{"compound": "hexagonal LaZn5", "space_group": "P6/mmm", "method": "DFT (r2SCAN)", "mean atomic volume [Å³ per atom]": 17.9, "experimental value": "volume 18.36 Å³/atom (296 K, diffraction)"}
{"compound": "FeO", "space_group": "Pnma", "method": "r2SCAN+rVV10", "mean atomic volume [Å³ per atom]": 9.4, "experimental value": "FeO (R-3m): volume 10.04 Å³/atom (12 K, diffraction)"}
{"compound": "wurtzite ZnS", "space_group": "P63mc", "system": "+1.5% biaxial strain in the (0001) plane", "method": "DFT (LDA)", "mean atomic volume [Å³ per atom]": 19.1, "experimental value": "unstrained ZnS (P63mc): volume 19.81 Å³/atom (diffraction)"}
{"compound": "antifluorite Li2O", "system": "-1% (001) biaxial strain", "method": "DFT (PBE)", "mean atomic volume [Å³ per atom]": 8.4, "experimental value": "unstrained Li2O (Fm-3m): volume 8.23 Å³/atom (diffraction)"}
{"compound": "TiVRh4Ga2", "space_group": "P4/mmm", "method": "DFT (PBE)", "mean atomic volume [Å³ per atom]": 14.2}
{"compound": "demicheleite-(I) (BiSI)", "space_group": "Pnma", "method": "r2SCAN+rVV10", "mean atomic volume [Å³ per atom]": 30.9, "experimental value": "volume 29.62 Å³/atom (diffraction)"}
{"compound": "cubic ScCo4Cu", "space_group": "F-43m", "method": "DFT (r2SCAN)", "mean atomic volume [Å³ per atom]": 12.7}
{"compound": "tetragonal UMnAsN", "space_group": "P4/nmm", "method": "r2SCAN+rVV10", "mean atomic volume [Å³ per atom]": 16.8}
{"compound": "orthorhombic Ca3AlSb3", "space_group": "Pnma", "method": "r2SCAN+rVV10", "mean atomic volume [Å³ per atom]": 30.2}
{"compound": "cubic C", "space_group": "Fd-3m", "system": "at p = 4 GPa", "method": "DFT (PBE)", "mean atomic volume [Å³ per atom]": 5.6, "experimental value": "C (Fd-3m) at ambient pressure: volume 5.67 Å³/atom (diffraction)"}
{"compound": "tetragonal USi2B2", "space_group": "P4/mmm", "method": "DFT (r2SCAN)", "mean atomic volume [Å³ per atom]": 12.6}
{"compound": "orthorhombic ScAuBe", "space_group": "Pnma", "method": "DFT (r2SCAN)", "mean atomic volume [Å³ per atom]": 16.0}
{"compound": "hexagonal YC2", "space_group": "P6/mmm", "method": "PET-OMat-S (machine-learned potential)", "mean atomic volume [Å³ per atom]": 10.1, "experimental value": "YC2 (I4/mmm): volume 13.95 Å³/atom (diffraction)"}
{"compound": "cubic Ca3PbS4", "space_group": "Pm-3m", "method": "rev-vdW-DF2", "mean atomic volume [Å³ per atom]": 24.2}
{"compound": "rhombohedral CsSrF3", "space_group": "R-3", "method": "DFT (r2SCAN)", "mean atomic volume [Å³ per atom]": 23.8}
{"compound": "cubic RuTe2", "space_group": "Pa-3", "method": "WC", "mean atomic volume [Å³ per atom]": 22.4, "experimental value": "volume 21.75 Å³/atom (diffraction)"}